Computed values

beta-Li3N (space group P63/mmc) was studied in r2SCAN, where its volume equals 8.4 Å³ per atom. When Li3N (P6/mmm) is measured, the volume is 11.36 Å³/atom (diffraction).

Within r2SCAN, CaRhPdAl5 (space group Imm2) is found to have an energy of formation of -0.68 eV per atom.